PET-OMAD-S (machine-learned potential) run on antifluorite Li2S (Fm-3m) finished: lowest optical phonon at the zone centre (negative if imaginary) = 331.2 cm⁻¹, mean linear thermal expansion coefficient at 300 K = 25.67 10⁻⁶/K, mean Grüneisen parameter at 300 K = 1.312, heat capacity at constant pressure at 300 K = 64.53 J/(mol K), entropy at 298.15 K = 60.06 J/(mol K); vs lab value: standard entropy = 60.7 J/(mol K) (cubic, 298 K)
PBEsol run on rhombohedral Al4C3, under 15 GPa pressure finished: lowest optical phonon at the zone centre (negative if imaginary) = 164.9 cm⁻¹, mean linear thermal expansion coefficient at 300 K = 3.757 10⁻⁶/K, thermal expansion coefficient across the c axis at 300 K = 3.291 10⁻⁶/K, thermal expansion coefficient along the c axis at 300 K = 4.689 10⁻⁶/K, mean Grüneisen parameter at 300 K = 1.027, heat capacity at constant pressure at 300 K = 109.13 J/(mol K); vs lab value: Al4C3 (R-3m) at ambient pressure: heat capacity = 27.91 cal/(mol K) (298 K)
PET-OMAD-S (machine-learned potential) run on RuCoGa2 (P4/mmm) finished: lowest optical phonon at the zone centre (negative if imaginary) = 143.0 cm⁻¹, mean linear thermal expansion coefficient at 300 K = 11.37 10⁻⁶/K, mean Grüneisen parameter at 300 K = 2.096, heat capacity at constant pressure at 300 K = 95.32 J/(mol K), entropy at 298.15 K = 121.68 J/(mol K)
r2SCAN+D4, harmonic, at constant volume run on Bi2Ge2PoTe4 (R3m) finished: harmonic heat capacity at 298 K by r2SCAN = 221.4 J/(mol K)
PBEsol run on C16 Al2Cu, under 6 GPa pressure finished: entropy at 298.15 K = 78.39 J/(mol K)
PBEsol run on B2 NiAl finished: mean linear thermal expansion coefficient at 300 K = 11.80 10⁻⁶/K, mean Grüneisen parameter at 300 K = 1.932, heat capacity at constant pressure at 300 K = 45.90 J/(mol K), entropy at 298.15 K = 51.44 J/(mol K); vs lab value: linear thermal expansion coefficient = 13.5 10⁻⁶/K (polycrystal, 293 to 473 K, push-rod dilatometry), heat capacity = 45.9 J/(mol K) (300 K), standard entropy = 54.1 J/(mol K) (cubic, 298 K)
PBEsol run on minrecordite CaZnC2O6 finished: mean linear thermal expansion coefficient at 300 K = 8.863 10⁻⁶/K, mean Grüneisen parameter at 300 K = 1.045, heat capacity at constant pressure at 300 K = 161.1 J/(mol K), entropy at 298.15 K = 173.7 J/(mol K)
PBEsol, harmonic run on KZnAs (P63/mmc), element: K finished: ratio of the lowest phonon gap's upper edge to its lower (1 if there is no gap) by PBEsol = 1, zero-point energy by PBEsol = 24.5 meV per atom, vibrational entropy at 298 K by PBEsol = 118.8 J/(mol K), mean frequency of K's vibrations by PBEsol = 108 cm⁻¹, mean force constant of K by PBEsol = 28 N/m, root-mean-square displacement of K along one axis at 0 K by PBEsol = 0.0651 Å
PBEsol run on Lu (P63/mmc) finished: lowest optical phonon at the zone centre (negative if imaginary) = 71.96 cm⁻¹, mean linear thermal expansion coefficient at 300 K = 8.613 10⁻⁶/K, thermal expansion coefficient across the c axis at 300 K = 5.696 10⁻⁶/K, thermal expansion coefficient along the c axis at 300 K = 14.45 10⁻⁶/K, mean Grüneisen parameter at 300 K = 0.849, heat capacity at constant pressure at 300 K = 25.85 J/(mol K); vs lab value: linear thermal expansion coefficient = 9.9 10⁻⁶/K (hcp, 297 K, polycrystal average), linear thermal expansion coefficient = 4.8 10⁻⁶/K (in the basal plane, 295 K, CRC Handbook rare-earth table), linear thermal expansion coefficient = 20 10⁻⁶/K (A3 (hP2), single crystal, along c, 297 K), Grüneisen parameter = 1.15 (hcp), heat capacity = 27.1 J/(mol K) (hcp, 293 K)
PBEsol, quasi-harmonic to first order, at constant pressure, with the electrons' part, if any run on Ti5Si3N (P63/mcm) finished: heat capacity at constant pressure at 300 K by PBEsol = 192.6 J/(mol K)
PET-OMAD-S (machine-learned potential) run on Ru2RhAl3 (P-3m1) finished: mean linear thermal expansion coefficient at 300 K = 8.490 10⁻⁶/K, mean Grüneisen parameter at 300 K = 1.816, heat capacity at constant pressure at 300 K = 134.70 J/(mol K), entropy at 298.15 K = 149.34 J/(mol K)
PET-OMAD-S (machine-learned potential) run on CaMg2Bi2 (P-3m1) finished: lowest optical phonon at the zone centre (negative if imaginary) = 57.94 cm⁻¹, mean linear thermal expansion coefficient at 300 K = 18.39 10⁻⁶/K, thermal expansion coefficient across the c axis at 300 K = 14.06 10⁻⁶/K, thermal expansion coefficient along the c axis at 300 K = 27.06 10⁻⁶/K, mean Grüneisen parameter at 300 K = 1.458, heat capacity at constant pressure at 300 K = 122.45 J/(mol K)
LDA run on CsCl-type BePd finished: mean linear thermal expansion coefficient at 300 K = 10.35 10⁻⁶/K, mean Grüneisen parameter at 300 K = 1.944, heat capacity at constant pressure at 300 K = 43.40 J/(mol K), entropy at 298.15 K = 47.30 J/(mol K)
a learned potential, harmonic, at constant volume, on a structure that the potential relaxed and DFT didn't run on Pd2AgH2 (I4/mmm) finished: harmonic heat capacity at 298 K by a learned potential = 104.5 J/(mol K)
PET-OMAD, quasi-harmonic to first order, at constant pressure (on a structure that the potential relaxed and DFT didn't) run on ZrNiAl (P-62m) finished: heat capacity at constant pressure at 300 K by a learned potential = 70.5 J/(mol K)
PET-OMAD, quasi-harmonic to first order, at constant pressure (on a structure that the potential relaxed and DFT didn't) run on LiPd2Si2 (I4/mmm) finished: heat capacity at constant pressure at 300 K by a learned potential = 115.5 J/(mol K)
PBEsol run on zinc-blende GaSb finished: mean linear thermal expansion coefficient at 300 K = 6.530 10⁻⁶/K, mean Grüneisen parameter at 300 K = 0.734, heat capacity at constant pressure at 300 K = 47.80 J/(mol K), entropy at 298.15 K = 77.36 J/(mol K); vs lab value: linear thermal expansion coefficient = 6.9 10⁻⁶/K (zincblende, 300 K), Grüneisen parameter = 0.75 (high-temperature value, thermal expansion), heat capacity = 48.5 J/(mol K) (298.15 K), standard entropy = 76.1 J/(mol K) (298 K)
a learned potential, quasi-harmonic to first order, at constant pressure, on a structure that the potential relaxed and DFT didn't run on RhIrAs (F-43m) finished: heat capacity at constant pressure at 300 K by a learned potential = 70.8 J/(mol K)
PET-OMAD-S (machine-learned potential) run on MgGeO3 ilmenite finished: mean linear thermal expansion coefficient at 300 K = 7.323 10⁻⁶/K, thermal expansion coefficient across the c axis at 300 K = 7.522 10⁻⁶/K, thermal expansion coefficient along the c axis at 300 K = 6.927 10⁻⁶/K, mean Grüneisen parameter at 300 K = 1.231, heat capacity at constant pressure at 300 K = 90.75 J/(mol K), entropy at 298.15 K = 72.25 J/(mol K); vs lab value: linear thermal expansion coefficient = 7.77 10⁻⁶/K (333 K, X-ray powder diffraction), linear thermal expansion coefficient = 6.84 10⁻⁶/K (in the basal plane, 315 K, X-ray powder diffraction); MgGeO3 (phase not stated): standard entropy = 70.5 J/(mol K) (298 K)
PET-MAD, harmonic (on a structure that the potential relaxed and DFT didn't) run on ordered Na0.5Li0.5I (Pmn21) finished: ratio of the lowest phonon gap's upper edge to its lower (1 if there is no gap) by a learned potential = 1.3, zero-point energy by a learned potential = 22.4 meV per atom, vibrational entropy at 298 K by a learned potential = 93.0 J/(mol K), harmonic heat capacity at 298 K by a learned potential = 47.8 J/(mol K)
PET-OMAD-S (machine-learned potential) run on L12 PdAu3 finished: mean linear thermal expansion coefficient at 300 K = 13.24 10⁻⁶/K, mean Grüneisen parameter at 300 K = 2.743, heat capacity at constant pressure at 300 K = 100.48 J/(mol K), entropy at 298.15 K = 172.68 J/(mol K)
a learned potential, quasi-harmonic to first order, at constant pressure, on a structure that the potential relaxed and DFT didn't run on NiBi2Se (R-3m) finished: heat capacity at constant pressure at 300 K by a learned potential = 99.2 J/(mol K)
PET-OMAD-S (machine-learned potential) run on AuAg2In (P-3m1) finished: lowest optical phonon at the zone centre (negative if imaginary) = 58.68 cm⁻¹, mean linear thermal expansion coefficient at 300 K = 21.54 10⁻⁶/K, thermal expansion coefficient across the c axis at 300 K = 28.80 10⁻⁶/K, thermal expansion coefficient along the c axis at 300 K = 7.010 10⁻⁶/K, mean Grüneisen parameter at 300 K = 2.982, heat capacity at constant pressure at 300 K = 103.20 J/(mol K)
a learned potential, harmonic, at constant volume, on a structure that the potential relaxed and DFT didn't run on CaCu (Pm-3m) finished: harmonic heat capacity at 298 K by a learned potential = 48.2 J/(mol K)
PBEsol run on half-Heusler LiMgN finished: lowest optical phonon at the zone centre (negative if imaginary) = 442.3 cm⁻¹, mean linear thermal expansion coefficient at 300 K = 13.24 10⁻⁶/K, mean Grüneisen parameter at 300 K = 1.379, heat capacity at constant pressure at 300 K = 55.44 J/(mol K), entropy at 298.15 K = 41.67 J/(mol K)
PBEsol run on rock-salt LiCl (Fm-3m) finished: mean linear thermal expansion coefficient at 300 K = 41.73 10⁻⁶/K, mean Grüneisen parameter at 300 K = 1.876, heat capacity at constant pressure at 300 K = 49.14 J/(mol K), entropy at 298.15 K = 57.76 J/(mol K); vs lab value: linear thermal expansion coefficient = 46 10⁻⁶/K (literature value), Grüneisen parameter = 1.82, heat capacity = 48 J/(mol K) (298.15 K, evaluated compilation), standard entropy = 59.3 J/(mol K) (cubic, 298 K)
LDA run on CsCl-type RhIn (Pm-3m) finished: mean linear thermal expansion coefficient at 300 K = 10.74 10⁻⁶/K, mean Grüneisen parameter at 300 K = 2.419, heat capacity at constant pressure at 300 K = 49.68 J/(mol K), entropy at 298.15 K = 73.36 J/(mol K)
r2SCAN, harmonic run on KMgN (P4/nmm), element: K finished: ratio of the lowest phonon gap's upper edge to its lower (1 if there is no gap) by r2SCAN = 1, zero-point energy by r2SCAN = 52.2 meV per atom, vibrational entropy at 298 K by r2SCAN = 72.0 J/(mol K), harmonic heat capacity at 298 K by r2SCAN = 62.7 J/(mol K), mean frequency of K's vibrations by r2SCAN = 127 cm⁻¹, root-mean-square displacement of K along one axis at 298 K by r2SCAN = 0.140 Å
LDA run on B1 LiBr finished: mean linear thermal expansion coefficient at 300 K = 38.67 10⁻⁶/K, mean Grüneisen parameter at 300 K = 1.875, heat capacity at constant pressure at 300 K = 49.84 J/(mol K), entropy at 298.15 K = 69.34 J/(mol K); vs lab value: linear thermal expansion coefficient = 49.8 10⁻⁶/K (293 K), Grüneisen parameter = 1.94 (NaCl structure, from thermal data), heat capacity = 49 J/(mol K) (rock salt, 295 K), standard entropy = 74.3 J/(mol K) (298 K)
PET-OMAD-S (machine-learned potential) run on Ga3Ni2 (P-3m1) finished: entropy at 298.15 K = 164.00 J/(mol K)
PBEsol run on ordered Sn0.5Ge0.5O2 (I41md) finished: mean linear thermal expansion coefficient at 300 K = 5.606 10⁻⁶/K, mean Grüneisen parameter at 300 K = 1.159, heat capacity at constant pressure at 300 K = 55.14 J/(mol K), entropy at 298.15 K = 50.37 J/(mol K)
a learned potential, harmonic, on a structure that the potential relaxed and DFT didn't run on ordered HoOBr0.6Cl0.4 (P4/n) finished: ratio of the lowest phonon gap's upper edge to its lower (1 if there is no gap) by a learned potential = 1.65, zero-point energy by a learned potential = 44.5 meV per atom, vibrational entropy at 298 K by a learned potential = 91.8 J/(mol K)